Sr3Al2O6 (R-3) by PBE0 -> electronic permittivity 2.90, lowest optical vibration at Γ -82 cm⁻¹, highest vibration at Γ, with the longitudinal shift 937 cm⁻¹
LaYZn2As2O2 (P4mm) by HSE06 -> electronic permittivity 8.46, refractive index 2.91, birefringence 0.424, reflectance below the gap 0.238, electronic polarisability 24.7 Å³ per formula unit
Mn2Mo3O8 (P63mc) by r²SCAN+U and HSE06 -> electronic permittivity 5.86, ionic permittivity 7.41, refractive index 2.42, birefringence 0.487, reflectance below the gap 0.172, electronic polarisability 22.1 Å³ per formula unit [experiment: electronic permittivity = 4 (single crystal, along c, oscillator fit of polarised infrared reflectivity)]
SnWP₂O₈ (#12) by HSE06 -> electronic permittivity 3.59, refractive index 1.89, birefringence 0.086, reflectance below the gap 0.095, electronic polarisability 17.7 Å³ per formula unit
Ba2CaCu2ZnO6 (P4/mmm) by HSE06 -> electronic permittivity 4.21, refractive index 2.05, birefringence 0.138, reflectance below the gap 0.119, electronic polarisability 22.9 Å³ per formula unit
alpha-TiNBr (Pmmn) by HSE06 -> electronic permittivity 6.68, refractive index 2.58, birefringence 0.795, reflectance below the gap 0.195, electronic polarisability 8.54 Å³ per formula unit
Fe₂O₂F₅ (#74) by r²SCAN+U shifted to the HSE06 gap -> electronic permittivity 7.55, birefringence at long wavelengths 2.607, birefringence at 589 nm 1.545, onset of direct absorption at 1 per μm 0.85 eV, calculated onset above band gap 0.00 eV
CrAsTe (#198) by r²SCAN and PBEsol+U -> electronic permittivity 22.2, ionic permittivity 0.68, refractive index 4.71, birefringence 0.000, reflectance below the gap 0.422, electronic polarisability 13.6 Å³ per formula unit